First-principles data

Crystal & Space group & System & Functional & Result & experiment \\
\hline
GaTlRb$_2$O$_4$ & I-4, No. 82 & - & r2SCAN & formation energy from the elements -1.54 eV atom⁻¹ & - \\
Ag2Mg2F7 & Fd-3m & - & HSE06 & theoretical band gap 0.00 eV & - \\
NaLiAs2S4 & P1 & - & a thermal average over PBEsol's bands (fitted to HSE06's, with spin-orbit coupling) & conductivity effective mass of holes from the HSE06 band structure 0.861 m₀ & - \\
wurtzite-stannite CdCu$_2$SiS$_4$ & - & at 7.5 GPa & AM05 & mean atomic volume 17.6 Å³/atom & CdCu2SiS4 (Pmn21) at ambient pressure: volume 19.24 Å³/atom (diffraction) \\